hybrid DFT (HSE06) run on Pb2SnSTe2 (#12), ordered, space group Immm finished: calculated band gap = 0.67 eV
hybrid DFT (HSE06) run on CdHf5 (#123), -1% [100] uniaxial strain finished: calculated band gap = 0.00 eV
hybrid DFT (HSE06) run on NdBi2O4I (P4/mmm) (remark: 4f levels left out) finished: calculated band gap = 2.04 eV
hybrid DFT (HSE06) run on Zn3Cs2GeAs4 (#21) finished: calculated band gap = 0.20 eV
hybrid DFT (HSE06) run on CNGS (calcium niobium gallium silicate) finished: calculated band gap = 5.34 eV
hybrid DFT (HSE06) run on Cu2HgSnSeTe3 (Cm) (remark: doubtful) finished: calculated band gap = 0.32 eV
DFT (r2SCAN) run on Ga2Ir3Nb (#123) finished: calculated band gap = 0.00 eV
HSE06+D3 run on Sc2Ba3O5Br2 (#139) finished: calculated band gap = 5.24 eV
hybrid DFT (HSE06) run on Cu2ZnSn0.75Ge0.25S4 (#82), random mixed crystal finished: calculated band gap = 1.43 eV
hybrid DFT (HSE06) run on Cu2LiSbS4 (#121), fixed LiCu2BiS4 cell finished: calculated band gap = 1.41 eV
hybrid DFT (HSE06) run on CaGeCl4 (C2) finished: calculated band gap = 4.21 eV
r2SCAN+rVV10 run on Ca2Ba2Sb2S (#139) finished: calculated band gap = 0.85 eV
LAK run on alpha-BiB3O6 (C2) finished: calculated band gap = 4.31 eV [experiment: band gap 4.55 eV (single crystal)]
DFT (LDA) run on magnesium fluosilicate (MgSiF6) (#225) finished: calculated band gap = 7.58 eV
revPBE0 run on BiRuNb (#216) finished: calculated band gap = 1.72 eV
hybrid DFT (HSE06) run on BeBa2O3 (#64) finished: calculated band gap = 4.31 eV